Simulation summary

compound & symmetry & experiment & theory & result \\
\hline
Cu3Ag & P-1 & - & r²SCAN & unscreened free-carrier plasma energy ħω_p 8.69 eV; lowest of the three principal unscreened plasma energies 8.44 eV; energy of the lowest plasmon mode 8.92 eV; localized surface plasmon resonance quality factor −ε$_1$/ε$_2$ at 633 nm 1.7; α$_s$ (opaque sample) 18 %; visible transmittance T$_{vis}$ at a film thickness of 10 nm 44 % \\
Ni$_3$CaP$_2$ & #12 & - & r²SCAN & unscreened free-carrier plasma energy ħω_p 2.50 eV; lowest of the three principal unscreened plasma energies 1.79 eV; energy of the lowest plasmon mode 18.32 eV; localized surface plasmon resonance quality factor −ε$_1$/ε$_2$ at 633 nm 0.11; α$_s$ (opaque sample) 47 %; visible transmittance T$_{vis}$ at a film thickness of 10 nm 32 % \\
aluminum & #225 & plasma energy = 12.5 eV (by fitting optical data) & r²SCAN & unscreened free-carrier plasma energy ħω_p 12.37 eV; energy of the lowest plasmon mode 16.10 eV; localized surface plasmon resonance quality factor −ε$_1$/ε$_2$ at 633 nm 1.2; α$_s$ (opaque sample) 11 %; visible transmittance T$_{vis}$ at a film thickness of 10 nm 6 %; absorptive part ε$_2$ of the interband dielectric function averaged from 800 to 2500 nm 37 \\
TiHfSi$_2$As$_2$ & #99 & - & r²SCAN & unscreened free-carrier plasma energy ħω_p 4.71 eV; lowest of the three principal unscreened plasma energies 2.47 eV; energy of the lowest plasmon mode 19.56 eV; α$_s$ (opaque sample) 48 %; visible transmittance T$_{vis}$ at a film thickness of 10 nm 24 %; hyperbolic spectral bandwidth Δ(ħω) 0.00 eV \\
Ir5Al & Cmmm & - & r²SCAN & unscreened free-carrier plasma energy ħω_p 4.59 eV; lowest of the three principal unscreened plasma energies 3.53 eV; localized surface plasmon resonance quality factor −ε$_1$/ε$_2$ at 633 nm 0.22; α$_s$ (opaque sample) 31 %; visible transmittance T$_{vis}$ at a film thickness of 10 nm 11 %; hyperbolic spectral bandwidth Δ(ħω) 0.00 eV \\
Ti4RhPd & Cmmm & - & r²SCAN & unscreened free-carrier plasma energy ħω_p 3.99 eV; lowest of the three principal unscreened plasma energies 3.48 eV; energy of the lowest plasmon mode 9.84 eV; localized surface plasmon resonance quality factor −ε$_1$/ε$_2$ at 633 nm 0.04; α$_s$ (opaque sample) 39 %; visible transmittance T$_{vis}$ at a film thickness of 10 nm 16 % \\
ordered Hf$_{0.6}$Zr$_{0.4}$ & #63 & - & r²SCAN & unscreened free-carrier plasma energy ħω_p 3.74 eV; lowest of the three principal unscreened plasma energies 3.30 eV; energy of the lowest plasmon mode 9.68 eV; α$_s$ (opaque sample) 40 %; visible transmittance T$_{vis}$ at a film thickness of 10 nm 16 %; hyperbolic spectral bandwidth Δ(ħω) 0.00 eV \\
Mg2Rh5InSi2 & P4/mbm & - & r²SCAN & unscreened free-carrier plasma energy ħω_p 3.92 eV; lowest of the three principal unscreened plasma energies 2.27 eV; energy of the lowest plasmon mode 18.51 eV; localized surface plasmon resonance quality factor −ε$_1$/ε$_2$ at 633 nm 0.22; α$_s$ (opaque sample) 42 %; visible transmittance T$_{vis}$ at a film thickness of 10 nm 31 % \\